Computed values

[r2SCAN+U] FeMnLa₂O₆ in C2/m, no. 12: average Bader volume per La atom = 17.7 Å^3, average Bader volume per Mn atom = 7.6 Å^3, average Bader volume per Fe atom = 7.2 Å^3, average Bader volume per O atom = 12.0 Å^3
[HSE06 hybrid DFT] Mo₂Nb₂O₁₁ in Imm2, no. 44: computed minimum direct band gap = 4.02 eV
[r2SCAN meta-GGA] Zn₂AuCu₂Ti₂ in R3̄m, no. 166: Ti-site μ_spin magnitude (incl. SOC) = 0.63 μB
[PBE0] monoclinic HfO₂ in P2₁/c, no. 14, Si_{Hf}-Sr_{Hf} associate (remark: some electrons of Si_Hf–Sr_Hf(-4) may be the host's own; some electrons of Si_Hf(-2) may be the host's own): pairing energy (Si_{Hf}²⁻ + Sr_{Hf}²⁻ → (Si_{Hf}-Sr_{Hf})⁴⁻, energy cost of separating the pair) = -0.23 eV
[r2SCAN meta-GGA] Pd₂Ca₃Sr₂ in C2/m, no. 12: bulk elastic modulus = 25 GPa
[r2SCAN+SOC] PdBaS₂ in Cmcm, no. 63, holes (remark: The undoped crystal's own electrons and holes change the coefficient by 10 μV/K or more up to 10¹⁸ per cm³ at 300 K, up to 10¹⁹ at 600 K and up to 10²⁰ at 900 K, and the second set's often at heavier doping and lower temperature too. Those values, of which some even have their sign reversed, hang on the gap, and on giving electrons and holes the same relaxation time. r2SCAN usually makes a gap too narrow. HSE06 gives these bands a gap of 1.19 eV): S at carrier concentration 1e+18 cm⁻³ and T = 900 K = -111 μV K⁻¹, S at carrier concentration 1e+19 cm⁻³ and T = 900 K = -76 μV K⁻¹, S at carrier concentration 1e+20 cm⁻³ and T = 900 K = 188 μV K⁻¹, S at carrier concentration 1e+21 cm⁻³ and T = 900 K = 147 μV K⁻¹
[r2SCAN meta-GGA] Zr₂SrBaO₆ in Imm2, no. 44, ε_[100] = +2%, uniaxial: cell length a = 6.011 angstrom, b lattice parameter = 8.266 angstrom, c-axis length = 5.868 angstrom, crystallographic density Dx = 5.734 g/cc, nearest-neighbor distance averaged over all atoms = 2.208 angstrom, min. O–1NN distance = 2.088 angstrom
[r2SCAN meta-GGA] Ba2TaMoN5 in Cmc21: mean atomic volume = 17 Å^3/atom
[DFT (PBEsol)] InP, shear strain of +2.4% between the [110] and [001] directions: strain energy per atom = 1.969 meV per atom, shearing stress (τ) = 1.040 GPa
[r2SCAN meta-GGA] SrAuAl2 in Cmcm: DOS at EF = 0.54 per eV per atom
[PET-OMat (a learned potential that was trained on PBE), at its own relaxed structure and not DFT's] FeB-type NiY: mean atomic volume = 20 Å^3/atom [experiment: volume 20.34 Å³/atom (diffraction)]
[r2SCAN+U] FeSe₃O₉ in Cc, no. 9: average Bader charge of Fe = 1.61 e, average Bader charge of Se = 2.64 e, average Bader charge of O = -1.06 e
[r2SCAN+U] CaFeSi2O6 in C2/c: computed energy band gap = 3.1 eV
[r2SCAN meta-GGA] IrSc₃O in Cmcm, no. 63: computed band gap with SOC = 0.00 eV
[r2SCAN+rVV10 with HSE06 band edges] galena (PbS) in Fm-3m, F on S's site, in the growth that favours it most (remark: further charges may be stable): defect formation energy ΔHD,q (q = +1, EF = EV) = 0.06 eV, defect formation energy ΔHD,q (q = 0, EF = EV) = 0.86 eV
[Stillinger-Weber (force field)] ZnCd₃Te₄ in R3m, no. 160: elastic stiffness coefficient c44 = 17.05 GPa, Poisson's ratio νH in the Hill approximation = 0.309, longitudinal wave velocity of the polycrystalline aggregate = 3.520 km s⁻¹, S-wave velocity of the polycrystalline material = 1.851 km s⁻¹, Debye temperature ΘD from the average sound velocity = 193.2 K